formula	space group	case	measured	functional	result
AlIrNbLi	F-43m	-	-	r²SCAN	unit cell dimension a 6.139 angstrom
Y-123 (Cu3YBa2O7)	-	-	a = 3.813, b = 3.88, c = 11.633 Å (diffraction, on the paper's own axes)	HSEsol	unit cell dimension a 3.800 angstrom; lattice constant b 3.816 angstrom; lattice constant c 11.562 angstrom
stannite ZnCu2GeTe4	-	Sn_Ge center, 1 in 4	-	r²SCAN	unit cell dimension a 6.056 angstrom; lattice constant c 12.04 angstrom; average distance from the dopant site to its 4 nearest neighbors 2.787 angstrom; lattice volume change on a per-atom basis 1.359 %
L21 InAu2Y	-	-	a = 6.905 Å (diffraction)	r²SCAN	unit cell dimension a 6.951 angstrom; D_calc 11.82 g/cm^3; average nearest-neighbor distance 3.010 angstrom
HfRb2Cl2I4	C2/m	-1% uniaxial strain along [100]	-	HSE	unit cell dimension a 13.05 angstrom; lattice constant b 8.291 angstrom; lattice constant c 6.860 angstrom; D_calc 4.236 g/cm^3; average nearest-neighbor distance 2.865 angstrom; minimum first-shell distance around Cl 2.426 angstrom
Ga3Co2	P-3m1	+2% uniaxial strain along [0001]	-	r²SCAN	unit cell dimension a 3.971 angstrom; lattice constant c 4.940 angstrom; D_calc 8.051 g/cm^3; average nearest-neighbor distance 2.423 angstrom; minimum first-shell distance around Ga 2.394 angstrom; longest center-to-vertex distance in the Ga coordination polyhedron 2.905 angstrom
Sn2CaTe3	Immm	-	-	HSE	unit cell dimension a 4.516 angstrom; lattice constant b 6.364 angstrom; lattice constant c 13.59 angstrom; D_calc 5.615 g/cm^3; average nearest-neighbor distance 3.182 angstrom; average bond length from Sn to its 6 closest atoms 3.191 angstrom
Sr2CaPbS4	P2/m	-	-	r²SCAN	unit cell dimension a 7.266 angstrom; lattice constant b 4.205 angstrom; lattice constant c 7.311 angstrom; D_calc 4.341 g/cm^3; average nearest-neighbor distance 2.947 angstrom; conventional unit-cell parameter β 109.4 degrees
NpSbTe	P4/nmm	-	-	GGA-PBEsol	unit cell dimension a 4.250 angstrom; lattice constant c 8.797 angstrom
zeta-Fe2N-type V2C	-	-	a = 4.57, b = 5.742, c = 5.026 Å (diffraction, on the paper's own axes)	revPBE+D3	unit cell dimension a 4.466 angstrom; lattice constant b 5.653 angstrom; lattice constant c 4.945 angstrom
ZnK2Cs2Sb2	R-3m	As_Sb center, 1 in 8	-	r²SCAN	unit cell dimension a 6.324 angstrom; lattice constant c 28.34 angstrom; mean distance between the dopant and the closest atom 2.287 angstrom; lattice volume change on a per-atom basis -1.672 %
Ga2B2N2SbAs	Cm	-	-	r²SCAN	unit cell dimension a 12.73 angstrom; lattice constant b 3.356 angstrom; lattice constant c 5.846 angstrom; D_calc 5.767 g/cm^3; average nearest-neighbor distance 1.830 angstrom; conventional unit-cell parameter β 117.2 degrees